According to r²SCAN, the 121Sb Mössbauer spectrum of YCo$_2$Sb$_2$ (space group I4/mmm, tetragonal) has an isomer shift against InSb (Sb) of 2.10 mm/s, a quadrupole coupling (Sb) of -8.02 mm/s, a field gradient Vzz (Sb) of 18.3 ×10²¹ V/m² and a field gradient's asymmetry (Sb) of 0.00. At the r2SCAN with HSE06 band edges level, a film of largely disordered AuZr on ZrO$_2$, with 7 O/nm² at the interface (remark: a learned potential made the glass; doubtful) shows a hole barrier of 4.068 eV. At the r²SCAN level, ThCoGa$_4$ (space group Cmcm, orthorhombic) (remark: metallic, and in good metals electrons carry most of the heat) shows a bulk over shear modulus of 1.91, a longitudinal sound speed of 4.55 km/s, a transverse sound speed of 2.53 km/s, a mean sound speed of 2.81 km/s, a Debye temperature of 322 K and a minimum lattice thermal conductivity of 0.79 W/(m K). When ThCoGa4 (Cmcm) is measured, the Debye temperature is 288 K (single crystal, calorimetric, specific heat). According to r2SCAN with spin–orbit coupling, electrons in Na$_2$ZnGeO$_4$ (space group Pc, monoclinic) has a Seebeck coefficient at 600 K (doping 1e+18 per cm³) of -460 μV/K, a Seebeck coefficient at 600 K (doping 1e+19 per cm³) of -266 μV/K and a Seebeck coefficient at 600 K (doping 1e+20 per cm³) of -101 μV/K.